DFT results

Formula; Space group; Case; Theory; Remark; Computed band gap E_g [eV]; measured
CaMn2As2; P-3m1; +3% biaxial strain in the (0001) plane; TM; not the ground state; 0.00; -
AsNS2F6; C2/m; -; N12-SX; -; 3.49; -
CeCu5Sn; Pnma; -; r2SCAN; -; 0.00; -
RbMnP2S7; C2; -; HSE06; -; 0.42; -
K2NaIrH6; Fm-3m; -; AK13; -; 4.26; -
Tl2CuMgCl5; Cmc21; -; r²SCAN+rVV10; -; 1.59; -
GaAsO4; C2221; -; HSE06; -; 5.44; -
SbF3; Ama2; -; PBEsol+D3(BJ); -; 4.39; optical gap 4.3 eV (UV-vis-NIR absorption edge)
SrCa2In2N4; Pnnm; -; r2SCAN; -; 0.78; -
LiRaGaF6; P312; -; HSE06; -; 8.20; -
Na3AuSe2; R-3c; on the lattice of Na3AuS2; WC; -; 2.04; -
La6RuAu5; Immm; -; r2SCAN; -; 0.00; -
CdMoN2; P63mc; -0.5% uniaxial strain along [0001]; HSE06; -; 0.00; -
SrSiO3; Pna21; -; HSE06; -; 6.06; -
TiCdMg2; P4/mmm; -; HSE06; -; 0.00; -
CaLaCo4Ge4; P4/mmm; -; HSE03; -; 0.00; -
Nb5Mn4Ni; P4/mmm; -; LDA; -; 0.00; -
WMoIrCu; Pmmm; -; HSE06; -; 0.00; -
SrBi2O4; C2/m; +1% uniaxial strain along [001]; RS-DDH+SOC; -; 4.10; -
SrYCuS3; Cmcm; -; HSEsol; -; 2.19; -
Ti3Se2Te4; P-3m1; -; HSE03; -; 0.00; -
AlCr3VSe8; R3m; -; HSE06; -; 0.25; -
Li2TeO4; P4122; -; G0W0 with spin-orbit coupling; -; 5.59; -
LaAuSe2; Pnnm; -3% biaxial strain in the (010) plane; MN15; -; 3.46; -